First-principles data

- RbO2F2 in C2/m, (010) surface, 6.6 Å film: r²SCAN DOS near EF (about ±0.2 eV) 0.378 states/eV per atom
- La2IrPd in Amm2: r²SCAN ħω_p 4.42 eV, Fermi velocity vF (rms) 5.87 ×10⁵ m/s, product of resistivity and mean free path 15.2 ×10⁻¹⁶ Ω m², lowest Drude plasma frequency 3.97 eV, largest principal plasma frequency 4.67 eV, electrical resistivity times electron mean free path (ρ·λ) for transport along the best axis 13.6 ×10⁻¹⁶ Ω m²
- InAgTeSe in No. 9, vacant tellurium site, growth conditions most conducive to defect formation: r2SCAN+rVV10 with HSE06 band edges ΔHf (EF = E_VBM + Eg/2) 1.72 eV
- Ag₅Sb in No. 189: r²SCAN ΔEf 0.04 eV atom⁻¹
- In₃Pt₁₂Ti in No. 123: r²SCAN optical reflectivity R at 450 nm 60 %, optical reflectivity R at 550 nm 66 %, optical reflectivity R at 633 nm 65 %, optical reflectivity R at 650 nm 64 %
- Sn₂AgLa in No. 63: r²SCAN DOS(EF) (with SOC) 0.33 per eV per atom
- stannite ZnCu₂SiSe₄: r²SCAN magnetic moment per atom 0.00 μB/atom
- Mg3Pd4Pt3P2 in Cmmm: r²SCAN Pd 4d PDOS per atom integrated over occupied states 9.4, band center ε_4d − EF of occupied Pd states -3.16 eV, Pt 5d PDOS per atom integrated over occupied states 9.0, band center ε_5d − EF of occupied Pt states -3.81 eV, P 3p PDOS per atom integrated over occupied states 3.6, band center ε_3p − EF of occupied P states -5.00 eV
- Mo₆NbTa in No. 123, ε_biax = +2% in the (100) plane, all other strains zero: PET-MAD-S 1.6 (machine-learned potential) min. optical phonon freq. at Γ (imag. as negative) 104.3 cm^-1
- Cs₃Re₄O₁₆P₃ in No. 215: r²SCAN Pugh's ratio B/G 2.08, speed of longitudinal sound waves 4.45 km/s, transverse speed of sound 2.41 km/s, Debye velocity 2.69 km/s, Debye characteristic temperature 308 K, κ_min 0.76 W m-1 K-1
- P-4m2 Ga₂AsP(100) [zincblende (110)]/I-42d ZnGeAs₂(110) heterostructure: r2SCAN+rVV10 (remark: not checked against measurements) barrier height for holes going from Ga₂AsP to ZnGeAs₂ -0.26 eV, barrier height for electrons going from ZnGeAs₂ to Ga₂AsP 0.53 eV
- Au₅W in No. 189: AM05 DOS near EF (about ±0.2 eV) 0.567 states/eV per atom
- CrAlGa₂S₆ in No. 15: r²SCAN C44 58.6 GPa, C55 49.2 GPa, C66 38.1 GPa, C15 2.5 GPa, C25 13.2 GPa, C35 -15.2 GPa
- InSb, cobalt substitutional on indium: r2SCAN+rVV10 with HSE06 band edges (remark: further charges may be stable) no. of unpaired electrons for defect charge -1 3
- Rh2NiSn in Fm-3m: r²SCAN average volume per atom 14.5 A^3/atom [experiment: volume 14.44 Å³/atom (diffraction)]
- Am7O12 in R-3: r²SCAN saturation magnetic polarisation Js 1.60 T, spin polarization P at the Fermi energy 100 %
- SnMg₂SiAs₄ in No. 82: r2SCAN's bands fitted to HSE06's (with spin-orbit coupling) electronic band gap used (HSE06 hybrid functional, spin-orbit effects included) 1.80 eV
- ScSiTe in No. 129: r2SCAN+D4 magnetic moment per atom 0.00 μB/atom
- AlB2-type MgB2 in P6/mmm: LDA ΔEf -0.15 eV atom⁻¹ [experiment: formation enthalpy -13.3 kcal/mol (298 K)]
- amorphous Si69Y31 oxynitride with 30% N: HSE06 (remark: a learned potential made the glass) computed band gap (tail states included) 4.729 eV
- VUNaO₅ in No. 15: r2SCAN+U U spin moment magnitude (with SOC) 0.93 Bohr magnetons, V spin moment magnitude (with SOC) 0.66 Bohr magnetons, total spin magnetic moment with spin-orbit coupling 1.93 μB per formula unit
- Ge₃CO₈ in No. 5: r²SCAN conduction-band effective mass 0.64 m₀
- PuYBr₅ in No. 11: r2SCAN+rVV10 Pu spin moment magnitude (with SOC) 5.09 Bohr magnetons, total spin magnetic moment with spin-orbit coupling 5.86 μB per formula unit
- In2Al2NP3 in Pmm2: PET-OMAD-S (machine-learned potential) min. optical phonon freq. at Γ (imag. as negative) 65.20 cm^-1